Simulation summary

compound; space group; system; theory; remark; result; experimental value
InGaMgSe4; R3m; -; SevenNet-l3i5 (machine-learned potential); -; bulk elastic modulus 24 GPa; -
SnPbGe₂; Pmc2₁, orthorhombic; -; HSE06; -; mean density of states in a window of roughly ±0.2 eV centred on E_F 0.040 states/eV per atom; -
HgMn₅Br₁₂; C2/m, monoclinic; -; r2SCAN+U+rVV10; -; magnetic moment per atom 0.3 μB per atom; -
NbSnPtS₆; P3m1, trigonal; neutral vacant S site (VS) (site 2 of 6), 36-atom cell; r2SCAN+rVV10; -; "mean outward relaxation of the nearest neighbours around the defect -0.120 Å; maximum host-atom displacement Δr_max 1.191 Å"; -
Ba3Hf2S7; I4/mmm; +3.6% shear strain between [110] and [001]; HSE06; -; "calculated direct band gap 1.716 eV; E(ε) − E(0) 2.855 meV atom⁻¹; shear stress component 0.973 GPa"; -
Mo3S5Se; R3; -; r2SCAN+rVV10; -; min. optical phonon freq. at Γ (imag. as negative) 76.55 cm⁻¹; -
CoGa3 on Si(111); -; -; r2SCAN; -; interface energy per unit area 1.10 J m⁻²; -
Ag₂CdSnSe₂S₂; Fmm2, orthorhombic; -; r2SCAN+rVV10; -; "nearest-neighbour Sn–S distance 2.43 Å; nearest-neighbour Ag–S distance 2.51 Å; nearest-neighbour Sn–Se distance 2.54 Å; nearest-neighbour Cd–S distance 2.56 Å"; -
amorphous Ga–Ge–Sb–Te (6 at.% Ga, 13 at.% Ge, 28 at.% Sb and 53 at.% Te); -; -; r2SCAN+rVV10; "a learned potential made the glass; this method failed its lab check; its conductivities tend to be low"; "thermal conductivity at 100 K from Allen-Feldman theory 0.152 W/(m K); thermal conductivity at 150 K from Allen-Feldman theory 0.158 W/(m K); thermal conductivity at 200 K from Allen-Feldman theory 0.160 W/(m K); thermal conductivity at 250 K from Allen-Feldman theory 0.162 W/(m K); thermal conductivity at 400 K from Allen-Feldman theory 0.163 W/(m K); thermal conductivity at 500 K from Allen-Feldman theory 0.163 W/(m K)"; -
Sr₂AgBr₅; C2/c, monoclinic; -; r2SCAN+rVV10; -; "mean atoms-in-molecules (AIM) basin volume for Ag 19.6 Å³; mean atoms-in-molecules (AIM) basin volume for Sr 19.3 Å³; mean atoms-in-molecules (AIM) basin volume for Br 35.2 Å³"; -
K₆Fe₂O₅; Cm, monoclinic; -; r2SCAN+U; -; "shear modulus of elasticity 10.7 GPa; tensile modulus 29.1 GPa; Poisson ratio 0.36; calculated density 2.72 g/cc; bulk modulus −V(∂P/∂V) 34.6 GPa; universal anisotropic index 2.4"; -
In4GaSn; P4/mmm; -; r2SCAN; -; "In–In nearest-neighbor distance 3.03 Å; nearest-neighbour In–Ga distance 3.15 Å; nearest-neighbour In–Sn distance 3.26 Å"; -
VFe14Co; Cmmm; -; r2SCAN; -; ΔE_f -0.1 eV/atom; -
Hg₂MgZn₃S₆; Cm, monoclinic; -; r2SCAN; -; min. optical phonon freq. at Γ (imag. as negative) 18.72 cm⁻¹; -
In₄Se₃; R3̄m, rhombohedral; on the lattice of Bi4Se3; r2SCAN; -; "average nearest-neighbor distance 2.908 Å; average distance from the In site to its first coordination shell 3.154 Å"; -
Zr₂V₂SnSi; P4mm, tetragonal; -; r2SCAN; -; magnetic moment per atom 0.0 μB per atom; -
Ba₅Nb₄O₁₅; P3̄m1, trigonal; (0001)-oriented surface; r2SCAN; -; surface ionisation energy 5.1 eV; -
Heusler MgNi₂Sn; -; -; r2SCAN; -; average volume per atom 14 A^3/atom; volume = 14.17 Å³/atom (diffraction)
β-TaON; P2₁/c, monoclinic; -; r2SCAN; -; calculated band-gap energy 2.4 eV; band gap = 2.5 eV
BaO2; Immm; -; r2SCAN+D3(BJ)-ATM; -; highest zone-center phonon frequency of the computed cell 874.2 cm⁻¹; -
Sr₂MgSb₂; Cmc2₁, orthorhombic; -; r2SCAN and r2SCAN+rVV10; -; "maximum Pockels coefficient r_max 1.90 pm/V; max. electro-optic FOM (n³r) 44.5 pm/V; largest n³r divided by the dielectric constant along the field 3.11 pm/V"; -
InTeS; Cmcm, orthorhombic; (010)-oriented surface, 13.8 Å film; HSE06; -; calculated band-gap energy 0.0 eV; -
La₂CrVS₆; P2₁/c, monoclinic; -; r2SCAN; -; "electron DOS effective mass 2.0 m_0; 300 K effective density of conduction-band states N_C 7.2e+19 cm⁻³; splitting between the lowest CB and the next like-spin CB 0.00 eV; opposite-spin CB edge relative to the overall CB minimum 0.64 eV; m_h 2.4 m_0; hole density-of-states effective mass 2.0 m_0"; -
Li3B3Te2O12; Ia-3d; -; r2SCAN; -; ΔE_f -1.9 eV/atom; -